Simulation summary

MoZnO4 in #148 by HSE06 hybrid DFT → calculated band-gap energy 4.9 eV [lab value: MoZnO4 (wolframite, P2/c): band gap 3.22 eV]
HfSnS2Se2 in P2/m, sheet, 3 layers by PBE+D3(BJ) → energy of cleavage 0.4 J/m²
BaPdH3 in Pm-3m by DFT (PBE) → ΔHf -0.5 eV/atom
Zn2MgTe3 in #156 by PET-OMAD-S (machine-learned potential) (remark: without LO-TO splitting) → highest phonon wavenumber at q = 0 (without LO–TO splitting) 272 cm⁻¹
AlY2Si3 in #44 by linear response in r²SCAN → EPC constant λ calculated with r2SCAN 0.53
ordered CdTe0.5S0.5 in #115 by PET-OMAD-S (machine-learned potential) → transverse wave speed cT in a polycrystalline solid 1.627 km s⁻¹, elastic-constant Debye temperature TD 177.2 K
ScLaO3 in #187, at 1.5 GPa by PET-OMAD-S (machine-learned potential) → volume 18 Å³ per atom [lab value: ScLaO3 (Pnma) at ambient pressure: volume 13.31 Å³/atom (diffraction)]
2H-SiC, +1.5% equibiaxial strain in (10-10) by DFT (PBEsol) → bulk modulus B0 202 GPa [lab value: unstrained SiC (phase not stated): bulk modulus 224 GPa]
ReSnS3Se in #156, uniaxially strained by +2.4% along [0001], zero transverse strain by PBE+D3(BJ) → N(E) within ~0.2 eV of EF 0.502 states/eV per atom, strain energy Es 1.255 meV/atom, uniaxial normal stress (compression negative) 0.980 GPa
Co2IrPd2 in I4/mmm, u: 6.8, double counting: fixed, kelvin: 600 by PBEsol+DMFT at 600 K with U = 6.8 eV and a fixed double counting → magnetic-ion share of the DMFT DOS at the gap edge where that share is smaller (0 if gapless or if a wide band sets the gap) 0.0 %
Tl2GeF6 in #225 by r2SCAN meta-GGA → ρ_calc 6.39 g/cm3, formation energy with respect to competing phases -52 meV/atom, cohesive energy 3.94 eV/atom
CsHfO5As in #33 by r2SCAN meta-GGA → ε∞ 3.12, lowest zone-center optical phonon frequency 35 cm⁻¹, max. Gamma-point phonon frequency (incl. LO/TO splitting) 924 cm⁻¹
smithsonite (ZnCO3), uniaxial [0001] strain of -1.2% by DFT (PBEsol) → static εr 10 [lab value: unstrained ZnCO3 (R-3c): static permittivity 9.58 (powder, coaxial line at 900 MHz)]
AlIn2N3 in #164 by HSE06 hybrid DFT → calculated lowest direct band-gap energy E_dir 2.375 eV
InTcTi2 in #225 by r2SCAN meta-GGA → shear modulus μ 49 GPa, Young's modulus of elasticity 133 GPa
HgZr3 in #223 by r2SCAN meta-GGA → ΔHf -0.2 eV/atom